Computed values

When the MnNa6O4 (10-10) surface (#186) (Na termination above 2 Na, from the bulk band edges) is calculated with r2SCAN+U, the surface ionisation energy is 1.98 eV.
We ran r²SCAN on Al2Rh4CrSc (#123) and found that its highest spin moment in any atom-centred sphere is 2.94 μ_B.
We ran HSE on Ag2SrSe2 (#164) and found that its computed minimum direct band gap is 1.446 eV, its hole eff. mass (directional harmonic avg.) is 0.311 m_0, its G_VRH is 21.10 GPa, its aggregate Young's modulus Y (VRH) is 55.45 GPa, its elastic tensor component C11 is 83.50 GPa and its elastic tensor component C12 is 34.44 GPa.
When Ag2Te (#19) is calculated with r²SCAN, the modulus of rigidity is 16.8 GPa, the tensile modulus is 45.4 GPa, the Poisson's ratio (μ) is 0.35, the volumetric mass density is 8.22 g/cm³, the bulk modulus is 49.4 GPa and the universal anisotropy factor AU is 0.29. In experiments on Ag2Te (hessite, monoclinic, P21/c), the density is 8.4 g/cm³ (specific gravity of mineral). In experiments on Ag2Te (monoclinic beta-Ag2Te, P21/c), the bulk modulus is 66.48 GPa (powder, 300 K, high-pressure XRD).
We ran r²SCAN on GaNb4S8 (F-43m) and found that its E_hull is 22 meV per atom, its E_coh per atom is 5.21 eV/atom and its volumetric mass density is 4.59 g/cm³.
We ran r²SCAN on V5CN4 (#187) and found that its volumetric mass density is 6.22 g/cm³, its signed distance to the hull of all other phases (positive above) is 89 meV per atom, its E_coh per atom is 6.13 eV/atom and its N(EF) is 0.32 per eV per atom.
We ran r²SCAN on TbRhZn (Pnma) and found that its ΔHf is -0.78 eV/atom.
We ran r²SCAN on ReTmBa2O6 (#225) and found that its first-neighbor distance r(Re–O) is 1.97 Å, its first-neighbor distance r(Tm–O) is 2.19 Å and its first-neighbor distance r(Ba–O) is 2.94 Å.
We ran HSE06 with spin–orbit coupling on Li3NaSi6 (#62) and found that its intrinsic c-axis thermopower at room temperature is 154 μV K⁻¹, its intrinsic c-axis thermopower at 600 K is 90 μV K⁻¹ and its intrinsic c-axis thermopower at 900 K is 84 μV K⁻¹.
When a sheet of LaOAt (#129) (1 monolayer) is calculated with r2SCAN+D3(BJ), the energy of cleavage is 0.27 J m⁻².
We ran r²SCAN on Al2IrRhCo2Ti2 (#115) and found that its V/N is 13.4 A^3/atom.
When In2PtLa (#63) is calculated with r²SCAN, the hyperbolic bandwidth is 0.00 eV and the absorptive part ε2 of the interband dielectric function averaged from 800 to 2500 nm is 26.
We ran r²SCAN on NiPt (P2) and found that its N_3d(EF) of Ni in states/(eV·Ni atom) is 0.88 and its N_5d(EF) of Pt in states/(eV·Pt atom) is 0.68.
We ran r²SCAN on FeTaLiGe (#216) and found that its first-neighbor distance r(Li–Ge) is 2.54 Å, its first-neighbor distance r(Li–Ta) is 2.54 Å and its first-neighbor distance r(Ta–Fe) is 2.54 Å.
We ran r²SCAN on Al3Cu4Ni4Co9Y4 (#191) (remark: the magnetic order is undecided) and found that its net spin moment is 0.00 Bohr magnetons per atom.
We ran r²SCAN on AgKGeF6 (#149) and found that its E_hull is 23 meV per atom, its E_coh per atom is 3.93 eV/atom and its volumetric mass density is 3.68 g/cm³.
We ran r²SCAN on Bi3Ba4O10 (#139) and found that its V/N is 17.4 A^3/atom.
We ran r2SCAN+rVV10 on Sc2CeK2S6 (#12) and found that its ΔHf is -2.03 eV/atom.
We ran r2SCAN+rVV10 on BiCsN (#12) and found that its number of 5p electrons per cesium atom in filled states is 6.0, its centroid of the occupied Cs 5p PDOS (EF = 0) is -10.19 eV, its number of 6s electrons per bismuth atom in filled states is 1.9, its centroid of the occupied Bi 6s PDOS (EF = 0) is -10.73 eV, its number of 6p electrons per bismuth atom in filled states is 3.6 and its centroid of the occupied Bi 6p PDOS (EF = 0) is -2.10 eV.
When PbAg2O2 (#15) is calculated with r²SCAN, the Fröhlich α (electrons) is 0.890, the polaron binding energy for electrons is 35 meV, the polaron mass for electrons is 0.64 m_0, the dimensionless Fröhlich hole–phonon coupling constant is 1.28, the Eb (hole polaron) is 52 meV and the m* (hole polaron) is 1.5 m_0.
We ran GGA-PBEsol on AlGa2BP4 (#160) ((11-20) in-plane biaxial strain of -0.75%) and found that its minimum optical phonon frequency ω_min at the Γ point (imaginary modes negative) is 67.27 cm-1.
We ran r²SCAN on GaV6Sb (#200) and found that its Fermi-level density of states is 1.24 per eV per atom.
When H2Cd2O3 (P-3m1) is calculated with r2SCAN+D3(BJ), the cell length a is 3.407 Å, the c-axis lattice parameter is 7.593 Å, the volumetric mass density is 5.980 g/cm³ and the mean nearest-neighbour distance is 1.540 Å.
We ran r²SCAN on Mo2Ti6SiC3 (#5) and found that its cell length a is 10.31 Å, its unit cell dimension b is 6.313 Å and its c-axis lattice parameter is 6.631 Å.